First-principles data

B3LYP gives half-Heusler MnIrSn an a-axis length of 6.246 Å. Experimentally, it has a = 6.182 Å (diffraction). r2SCAN gives Ba3SrAs (space group R-3m) an a-axis length of 9.264 Å and a c lattice constant of 11.30 Å. HSE06 predicts that Cs2PbSbH (space group P2_1/m) has an a-axis length of 7.644 Å, a unit-cell parameter b of 4.670 Å and a c lattice constant of 11.60 Å. r2SCAN gives Sr2Ca2Ru4SiGe3 (space group I4mm) an a-axis length of 6.129 Å, a c lattice constant of 13.91 Å, a D_calc of 5.756 g/cm3, an avg. NN distance r_NN of 2.638 Å, a minimum first-shell distance around Ca of 2.980 Å and a first-shell Ca bond distance (max.) of 3.675 Å. rev-vdW-DF2 gives calcite (calcium carbonate) an a-axis length of 5.017 Å and a c lattice constant of 16.894 Å. Experiment gives CaCO3 (R-3c) a = 4.989, c = 17.044 Å (calcite, powder, 300 K, energy-dispersive XRD). r2SCAN predicts that LaAg2Al2 (space group I4/mmm) (under an applied pressure of 1.5 GPa) has an a-axis length of 4.504 Å, a c lattice constant of 10.42 Å, a D_calc of 6.423 g/cm3, an avg. NN distance r_NN of 2.751 Å, a minimum first-shell distance around Al of 2.548 Å and a first-shell Al bond distance (max.) of 2.615 Å. r2SCAN gives HgZn2S3 (space group R3m) an a-axis length of 3.911 Å and a c lattice constant of 29.29 Å. r2SCAN gives Ga5Al3N7P (space group P3m1) an a-axis length of 3.232 Å and a c lattice constant of 21.28 Å. r2SCAN gives CaAgGa6 (space group P4/mmm) (at 5 GPa) an a-axis length of 4.387 Å, a c lattice constant of 7.668 Å, a D_calc of 6.370 g/cm3, an avg. NN distance r_NN of 2.600 Å and an average distance from the Ag site to its 8 nearest neighbors of 2.585 Å. rVV10 gives Bi2Mo2O9 (space group P21/c) an a-axis length of 11.986 Å, a unit-cell parameter b of 10.928 Å, a c lattice constant of 16.980 Å and a lattice angle β of 134.69 degrees. r2SCAN gives fluorite-type cobalt disilicide (space group Fm-3m) an a-axis length of 5.314 Å, a D_calc of 5.095 g/cm3, an avg. NN distance r_NN of 2.301 Å and an average bond length from Co to its 8 closest atoms of 2.301 Å. Experiment gives it a = 5.364 Å (cubic) and a density of 4.96 g/cm³ (X-ray). B3LYP gives CdCl2-type cobaltous chloride (remark: it relaxed far from the starting structure) an a-axis length of 3.645 Å and a c lattice constant of 24.679 Å. Measurements on it find a = 3.55 Å. r2SCAN predicts that BaRhF6 (space group R-3m) has an a-axis length of 7.455 Å, a c lattice constant of 7.183 Å, a D_calc of 5.104 g/cm3 and an avg. NN distance r_NN of 2.027 Å. r2SCAN+D4 predicts that 3R-silver gallate has an a-axis length of 2.972 Å and a c lattice constant of 18.586 Å. Experiment gives AgGaO2 (R-3m) a = 2.991, c = 18.555 Å (3-layer polytype, powder XRD). r2SCAN predicts that Al7P5As2 (space group R3m) has an a-axis length of 3.914 Å and a c lattice constant of 67.12 Å. r2SCAN gives As substituting for Se (next to 4 Zn) in Cd2Zn2SSe3 (space group P3m1) (1 in 12) an a-axis length of 4.099 Å, a c lattice constant of 13.66 Å, a mean dopant-site bond length (CN = 4) of 2.445 Å and a volumetric strain based on volume per atom of -0.074 %. MS2 predicts that tongbaite (trichromium dicarbide) has an a-axis length of 5.537 Å, a unit-cell parameter b of 2.795 Å and a c lattice constant of 11.400 Å. Experiment gives it a = 5.553 Å (on the paper's own axes). r2SCAN gives Si_As in Li4SrAs2 (space group R-3m) (1 of 14 replaced) an a-axis length of 4.402 Å, a c lattice constant of 24.13 Å, a mean dopant-site bond length (CN = 7) of 2.682 Å and a volumetric strain based on volume per atom of 0.385 %. r2SCAN gives Cd_Ta in hexagonal tantalum diboride (1 of 24 replaced) an a-axis length of 3.086 Å, a c lattice constant of 3.340 Å, a mean dopant-site bond length (CN = 12) of 2.477 Å and a volumetric strain based on volume per atom of 0.757 %. r2SCAN gives CsCl-type thallium monobromide (space group Pm-3m) an a-axis length of 3.996 Å. Experiment gives it a = 3.978 Å (cubic). r2SCAN+rVV10 predicts that C4H10Cl2N10Zn (space group C2/c) (under an applied pressure of 4 GPa) has an a-axis length of 12.48 Å, a unit-cell parameter b of 8.932 Å, a c lattice constant of 10.38 Å, a D_calc of 2.248 g/cm3, an avg. NN distance r_NN of 1.244 Å and a minimum first-shell distance around Zn of 1.975 Å. As measured, C4H10Cl2N10Zn (C2/c) has a = 13.358, b = 9.694, c = 10.999 Å (single crystal, 120 K, single-crystal X-ray diffraction, on the paper's own axes). PBEsol predicts that rock-salt LaAs (space group Fm-3m) has an a-axis length of 6.110 Å, a D_calc of 6.227 g/cm3, an avg. NN distance r_NN of 3.055 Å and an average bond length from As to its 6 closest atoms of 3.055 Å. In the lab, it shows a = 6.14 Å (rock salt). PBEsol predicts that AuAg5 (space group C2/m) (under an applied pressure of 16 GPa) has an a-axis length of 9.229 Å, a unit-cell parameter b of 2.768 Å, a c lattice constant of 7.874 Å, a D_calc of 13.43 g/cm3, an avg. NN distance r_NN of 2.766 Å and an average distance from the Ag site to its 12 nearest neighbors of 2.778 Å. r2SCAN predicts that Ni substituting for Si in Ir2Si (space group Pnma) (1 in 8) has an a-axis length of 5.245 Å, a unit-cell parameter b of 4.000 Å, a c lattice constant of 7.655 Å, a mean dopant-site bond length (CN = 7) of 2.515 Å and a volumetric strain based on volume per atom of -0.470 %. r2SCAN gives Ta3Mo5 (space group Im-3m) an a-axis length of 6.401 Å. r2SCAN gives CdO (cadmium monoxide) (space group R3m) (uniaxial [0001] strain of -1%) an a-axis length of 3.631 Å, a c lattice constant of 25.63 Å, a D_calc of 6.558 g/cm3, an avg. NN distance r_NN of 2.191 Å, a minimum first-shell distance around Cd of 2.190 Å and a first-shell Cd bond distance (max.) of 2.217 Å. Experiment gives unstrained CdO (rock-salt, Fm-3m) a density of 8.15 g/cm³. HSE06 gives Te_Se (site 2 of 3) in BaSrGeSe4 (space group P2_1/m) (1 of 16 replaced) an a-axis length of 7.175 Å, a unit-cell parameter b of 7.117 Å, a c lattice constant of 8.878 Å, a mean dopant–nearest-neighbour distance of 2.567 Å and a volumetric strain based on volume per atom of 1.316 %. r2SCAN gives NiSbO2 (space group C222_1) (uniaxial [100] strain of +3%) an a-axis length of 5.327 Å, a unit-cell parameter b of 8.528 Å, a c lattice constant of 4.849 Å, a D_calc of 6.405 g/cm3, an avg. NN distance r_NN of 2.016 Å and a minimum first-shell distance around O of 2.013 Å. r2SCAN gives ZrAuAl (space group P-6m2) (remark: doubtful: the cell's symmetry or starting geometry may have kept it from a lower structure) an a-axis length of 4.420 Å and a c lattice constant of 6.554 Å. PBEsol predicts that ordered Zn3Ga0.5Al0.5 (space group Cmmm) (ordered, space group P4/mmm) has an a-axis length of 5.484 Å, a unit-cell parameter b of 5.539 Å, a c lattice constant of 7.820 Å, a D_calc of 6.837 g/cm3 and an avg. NN distance r_NN of 2.742 Å. PBEsol gives InSn3Bi (space group P21/m) an a-axis length of 7.800 Å, a unit-cell parameter b of 4.026 Å, a c lattice constant of 8.735 Å, a D_calc of 8.305 g/cm3, an avg. NN distance r_NN of 3.266 Å and a β angle of the conventional unit cell of 97.56 degrees. r2SCAN+D3(BJ) gives CH4N2Te (space group P2_12_12) (under an applied pressure of 0.5 GPa) (remark: doubtful) an a-axis length of 4.354 Å.